Experiment gives In2NiS4 (alloy, Fd-3m, 56 atoms per cell) a unit cell volume of 1159 Å³.

Experiment gives C16H22N2O20P4Zn3 (P-1, 67 atoms per cell, 295 K, diffraction) a unit cell volume of 672.7 Å³.